First-principles data

Experimentally, BaO (Fm-3m) has an electronic permittivity of 3.83. We ran r²SCAN with independent particles and r²SCAN's gap on rock-salt barium oxide (on the r2SCAN structure) and found that its optical dielectric constant is 3.99.
We ran HSE06 on Ge4Te3S in Pmn21 and found that its magnetic moment per atom is 0.00 Bohr magnetons per atom.